formula  space group  theory  remark  formation energy [eV per atom]  lab value
CaAg3O13P3  P2_1/m  r2SCAN  -  -1.63  -
vacancy-ordered double perovskite SnCs2I6  -  BEEF-vdW  -  -0.97  -
Zn4FeTi  F-43m  r2SCAN  -  -0.08  -
BaTh3As4  P63/mmc  r²SCAN+rVV10  -  -1.59  -
SnInPd2  Pmmm  r2SCAN  -  -0.31  -
Ga31O48B  R3  B3LYP  -  -1.94  -
NbW3Te6Se2  Pmm2  r²SCAN+rVV10  -  -0.30  -
CoMnTaTi  F-43m  r2SCAN  -  -0.22  -
GaMnNi2  I4/mmm  r²SCAN+rVV10  -  -0.40  GaMnNi2 (Fm-3m): formation enthalpy -119.2 kJ/mol (298 K, direct reaction calorimetry)
Sc3LuB8  P6/mmm  r2SCAN  -  -0.88  -
BiScS2  C2/c  HSE06  -  -1.39  -
Ni5Zr  Cmmm  r2SCAN  -  -0.21  Ni5Zr (F-43m): formation enthalpy -210 kJ/mol
InTi4SiN2  P-6m2  r2SCAN  -  -1.25  -
USb2  P4/nmm  r²SCAN+rVV10  -  -0.52  formation enthalpy -176 kJ/mol (298 K)
ordered Sn1.75Si0.25C  P3m1  LDA  doubtful: it includes the strain energy of another functional's geometry  0.68  -
Sc5Sn2Sb  I4/mcm  r2SCAN  -  -0.73  -
InMn3C  Pm-3m  r2SCAN  -  -0.11  -
Co5PdCu2  R3m  PBEsol  -  0.07  -
BiPtBaAs  Cmcm  r²SCAN+rVV10  -  -0.87  -
MnCr5Nb6  Immm  r2SCAN  -  0.14  -
SnAu2Sc2Si  R3m  r2SCAN  -  -0.78  -
SnZnCu2S2Se2  C2  r2SCAN  -  -0.53  -
AlMg2Ca3  P4/mmm  r2SCAN  -  -0.12  -
FeAg2F8  P-3m1  r²SCAN+U  -  -1.62  -